Calculated properties

[r2SCAN with HSE06 band edges] Cu3STe3V (R3m), Cr_{Cu}: unpaired electrons (charge +1) = 4, unpaired electrons (charge 0) = 5, unpaired electrons (charge -1) = 4
[RPBE] BaCa2Ru2O7 (P42/mnm), (001) surface: adsorption energy of H by RPBE = -0.47 eV, adsorption energy of OH by RPBE = 0.18 eV, adsorption energy of H less that of OH by RPBE = -0.65 eV
[r2SCAN+rVV10 with HSE06 band edges] Na3NdSc2Te6 (C2/m), F on Te's site, site 8j at 0.25 0.18 0.27, in the growth that favours it most: formation energy with Fermi level at valence band top (charge +1) = -0.21 eV, formation energy with Fermi level at valence band top (charge 0) = 1.28 eV
[HLE16] HgK2Se4Ti (I-42m) (remark: doubtful): mean electron effective mass = 2.43 m_e
[HISS] Ba4Pt (Pm-3m): volume = 53 Å³/atom
[r2SCAN+rVV10] Bi3Te4 (Cmmm): elastic constant (C44) = 11.3 GPa, elastic constant (C55) = 31.5 GPa, elastic constant (C66) = 11.6 GPa
[r²SCAN] Mg4PdGa2 (Cmmm): unscreened plasma energy of free electrons = 5.85 eV, least unscreened plasma energy over polarisations = 4.88 eV, lowest plasmon = 12.67 eV, plasmonic quality −ε1/ε2 at 633 nm = 0.72, sunlight absorbed by an opaque piece = 31 %, daylight through a 10 nm film = 24 %
[r2SCAN+U] K2MnCl2F2 (I4/mmm): theoretical band gap = 4.8 eV
[r2SCAN+rVV10] AsIn3Se2Te (Cm): electron density of states mass = 0.11 m_e, effective density of conduction states at 300 K = 9.5e+17 per cm³, distance to the next conduction band = 0.85 eV, hole mass = 0.75 m_e, hole density of states mass = 2.5 m_e, effective density of valence states at 300 K = 9.8e+19 per cm³
[r2SCAN+U] F4MnV (P2_1/c): electron mass (at 3° from [101]) = 0.55 m_e, electron mass (across that direction) = 0.59 m_e
[r2SCAN+U] NH4VBP2O8(OH) (P21/c): formation energy = -1.9 eV/atom
[r²SCAN] AsCrTe (P2_13): lattice constant a = 6.390 Å
[MS0] Ir2Rh2Y3Zr (P4/mmm), (4,4) superlattice (remark: doubtful: it includes the strain energy of another functional's geometry): formation energy = -0.8 eV/atom
[HSE06] Mg2V3O8 (P63mc) (remark: doubtful: the cells may differ in a second way, such as a distortion that only some of them made, so their differences needn't come from the stated change): theoretical band gap = 2.4 eV
[r2SCAN with HSE06 band edges] BaSiO3 (R-3m), Si vacancy, site 6c at 0 0 0.38, in the growth that favours it most: formation energy with Fermi level in mid gap = -2.60 eV
[r2SCAN+rVV10] niobium disulfide (NbS2) (P6_3mc): theoretical band gap = 0.0 eV; vs lab value: NbS2 (P63/mmc): band gap = 0 eV (a metal, no gap)
[PBEsol+D3(BJ)] HBr phase III (Cmc21), +2.4% biaxial strain in the (001) plane: theoretical band gap = 4.8 eV
[r2SCAN with HSE06 band edges] platinum tetrafluoride (PtF4) (Fdd2), Tm_{Pt}, in the growth environment that most promotes this defect (remark: further charges may be stable): formation energy with Fermi level at valence band top (charge 0) = 2.38 eV, formation energy with Fermi level at valence band top (charge -1) = 3.83 eV
[r2SCAN+D3(BJ)-ATM+SOC] Ag3C6LiNa2 (R32): hole mass (harmonic mean over directions) = 1.523 m_e, energy of mixing from LiAgC2 and NaAgC2 in the P-6m2 structure = 2.175 meV/atom
[r2SCAN+rVV10] Bi3HfSr (Pbcm): quadrupole coupling size (Hf) = 1255 MHz, highest NQR line (Hf) = 269 MHz
[r2SCAN+rVV10] Hf2Si (I4/mcm), (103) surface: work function = 3.9 eV
[r²SCAN] HfIrV (Imma): elastic constant (C11) = 324 GPa, elastic constant (C12) = 124 GPa, elastic constant (C13) = 216 GPa, elastic constant (C22) = 451 GPa, elastic constant (C23) = 125 GPa, elastic constant (C33) = 342 GPa
[r2SCAN+rVV10] film of SiO2(100) [P4_12_12] on CdS(110) [F-43m]: shortest distance across = 2.13 Å
[r²SCAN] Ag2BiIn3(110) slab (Fmm2), thickness t = 4.9 Å: mean distance to the nearest neighbour = 2.845 Å, distance between the film's outermost nuclei = 3.337 Å, shortest distance between two atoms = 2.757 Å